Computed values

Li₃As in Fm-3m by revPBE+D3(BJ)+SOC => effective mass of electrons 0.43 mₑ
HfMoC₂ in P-4m2 by vdW-DF-cx => average volume per atom 14.1 Å³/atom
η-W₃Mn₃C by r2SCAN meta-GGA => transport spin polarisation P_t 5 %, ω_p,min over all directions 1.91 eV, maximum directional plasma frequency ω_p,max 1.91 eV, resistivity–mean free path product 35.0 10⁻¹⁶ Ω m², ρλ figure of merit along the optimum axis 35.0 10⁻¹⁶ Ω m², worst-axis ρλ product 35.0 10⁻¹⁶ Ω m²
SiGe₅ in I-4m2, at 3 GPa by PET-OMAD-S (machine-learned potential) => lowest zone-center optical phonon frequency (negative if imaginary) 69.87 1/cm
delafossite CuInO2 in R-3m by GGA-PBEsol => average volume per atom 13.6 Å³/atom; vs measured: volume = 13.60 Å³/atom (diffraction)
stishovite (SiO₂) in P4₂/mnm, at 2.5 GPa by GGA-PBEsol => lowest zone-center optical phonon frequency (negative if imaginary) 213.4 1/cm, orientation-averaged phonon thermal conductivity at room temperature 90.22 W m-1 K-1, in-plane (⊥ c) lattice thermal conductivity at room temperature 71.29 W m-1 K-1, lattice thermal conductivity κ_L along c at room temperature 128.1 W m-1 K-1, average lattice thermal conductivity of the isotopically pure crystal at room temperature 92.37 W m-1 K-1; vs measured: SiO2 (P42/mnm) at ambient pressure: thermal conductivity = 80 W/(m K) (single crystal, 295 K, time-domain thermoreflectance)
tellurobismuthite (Bi₂Te₃) by r2SCAN+rVV10 => low-frequency dielectric constant 74.0; vs measured: static permittivity = 75 (along c)
BaPd in Pm-3m by GGA-PBE => net spin moment 0.00 μB/atom